Calculated properties

WO3 [P63/mcm] by r2SCAN (remark: has imaginary modes) => ε_inf 5.04, refr. index 2.24, double refraction 0.288, below-bandgap Fresnel reflectance 0.147, electronic polarisability 8.23 Å³ per formula unit, highest infrared-active longitudinal optical mode frequency 1057 cm⁻¹ [experimental value: WO3 (P21/c): electronic permittivity 5 (300 K), refractive index 2.5 (single crystal, 298 K, mean of principal indices, modified Chaulnes method), size of the birefringence 0.42 (single crystal, 298 K, maximum birefringence, modified Chaulnes method)]
MnSiPO [Pmc21] by HSE06 => ε_inf 10.3, refr. index 3.21, double refraction 0.969, below-bandgap Fresnel reflectance 0.276, electronic polarisability 11.8 Å³ per formula unit
ZnP₂ [Pna2₁] by r2SCAN => ε_inf 8.94, ionic dielectric constant 0.92, refr. index 2.99, double refraction 0.138, below-bandgap Fresnel reflectance 0.249, electronic polarisability 10.2 Å³ per formula unit [experimental value: ZnP2 (P41212): refractive index 3.115 (single crystal, at 632.8 nm, along c, 293 K)]
NaCuSiS3 [Cc] by r2SCAN => ε_inf 5.50, frequency of the softest optical mode at the Brillouin-zone center 59 cm⁻¹, maximum phonon frequency ω_max at Γ (with NAC) 611 cm⁻¹
CaAl12O19 [P63/mmc] by r2SCAN (remark: has imaginary modes) => ε_inf 3.08, refr. index 1.76, double refraction 0.004, below-bandgap Fresnel reflectance 0.075, electronic polarisability 28.6 Å³ per formula unit, highest infrared-active longitudinal optical mode frequency 926 cm⁻¹ [experimental value: refractive index 1.7 (single crystal, approximate, 1-2% Nd)]
CuCrF₅ [C2/c] by HSE06 => ε_inf 2.48, refr. index 1.57, double refraction 0.044, below-bandgap Fresnel reflectance 0.050, electronic polarisability 6.67 Å³ per formula unit
C₄H₁₂AgNS₅ [Cc] by HSE06 => ε_inf 3.32, refr. index 1.82, double refraction 0.226, below-bandgap Fresnel reflectance 0.085, electronic polarisability 29.3 Å³ per formula unit
Ga4Sb3As [I-42m] by r2SCAN => ε_inf 14.54 [experimental value: GaAs0.25Sb0.75 (alloy): electronic permittivity 12.1 (film, 77 K, spectral thermal emittance)]
MgPd₂F₈ [C2/m] by HSE06 => ε_inf 3.18, refr. index 1.78, double refraction 0.279, below-bandgap Fresnel reflectance 0.079, electronic polarisability 13.6 Å³ per formula unit
LaScO₂S [P4mm] by HSE06 => ε_inf 4.39, refr. index 2.10, double refraction 0.032, below-bandgap Fresnel reflectance 0.125, electronic polarisability 11.6 Å³ per formula unit
Sm₂ThS₅ [Pnma] by r2SCAN => ε_inf 7.38, ionic dielectric constant 12.9, refr. index 2.72, double refraction 0.034, below-bandgap Fresnel reflectance 0.213, electronic polarisability 30.0 Å³ per formula unit
β-CuB₄O₇ by r2SCAN and HSE06 => ε_inf 3.23, ionic dielectric constant 4.01, refr. index 1.80, double refraction 0.087, below-bandgap Fresnel reflectance 0.081, electronic polarisability 9.09 Å³ per formula unit
LaAg₂InF₈ [P2/m] by HSE06 => ε_inf 2.53, refr. index 1.59, double refraction 0.009, below-bandgap Fresnel reflectance 0.052, electronic polarisability 14.1 Å³ per formula unit
Ba₃Ga₂N₄ [Pnna] by r2SCAN => ε_inf 6.36, ionic dielectric constant 21.6, refr. index 2.52, double refraction 0.114, below-bandgap Fresnel reflectance 0.187, electronic polarisability 25.1 Å³ per formula unit
Mg2SiO4 [Cmc21] by r2SCAN => ε_inf 3.08, ionic dielectric constant 12.0, refr. index 1.76, double refraction 0.037, below-bandgap Fresnel reflectance 0.075, electronic polarisability 5.94 Å³ per formula unit [experimental value: Mg2SiO4 (forsterite): refractive index 1.67 (at 589 nm, single value for birefringent crystal); Mg2SiO4 (forsterite, Pnma): size of the birefringence 0.035 (at 589 nm, gamma minus alpha)]
Sr4CrRuO8 [Cmmm] by HSE06 => ε_inf 5.10, refr. index 2.26, double refraction 0.235, below-bandgap Fresnel reflectance 0.149, electronic polarisability 25.9 Å³ per formula unit
LiPN₂ [I-42d] by r2SCAN => ε_inf 3.99, ionic dielectric constant 4.74, refr. index 2.00, double refraction 0.046, below-bandgap Fresnel reflectance 0.111, electronic polarisability 4.43 Å³ per formula unit
HfSnO₄ [I-4m2] by r2SCAN => ε_inf 3.81, ionic dielectric constant 6.30, refr. index 1.95, double refraction 0.014, below-bandgap Fresnel reflectance 0.104, electronic polarisability 9.62 Å³ per formula unit
K₂Se₃ [Cmc2₁] by r2SCAN and r2SCAN+rVV10 => ε_inf 5.76, ionic dielectric constant 2.83, refr. index 2.40, double refraction 0.917, below-bandgap Fresnel reflectance 0.170, electronic polarisability 21.9 Å³ per formula unit
AgSiF₅ [C2/c] by HSE06 => ε_inf 2.00, refr. index 1.42, double refraction 0.029, below-bandgap Fresnel reflectance 0.030, electronic polarisability 5.81 Å³ per formula unit
In₃AsSe₃ [Cm] by HSE06 => ε_inf 7.46, refr. index 2.73, double refraction 0.076, below-bandgap Fresnel reflectance 0.215, electronic polarisability 33.3 Å³ per formula unit
TlNb₂PS₁₀ [Pc] by r2SCAN and r2SCAN+rVV10 => ε_inf 6.27, ionic dielectric constant 4.42, refr. index 2.50, double refraction 0.359, below-bandgap Fresnel reflectance 0.184, electronic polarisability 48.6 Å³ per formula unit
Mg₂ZnS₃ [Cc] by HSE06 => ε_inf 4.14, refr. index 2.03, double refraction 0.011, below-bandgap Fresnel reflectance 0.116, electronic polarisability 15.8 Å³ per formula unit
Sr₃Co₂NbO₉ [C2] by HSE06 => ε_inf 8.26, refr. index 2.87, double refraction 1.149, below-bandgap Fresnel reflectance 0.234, electronic polarisability 30.7 Å³ per formula unit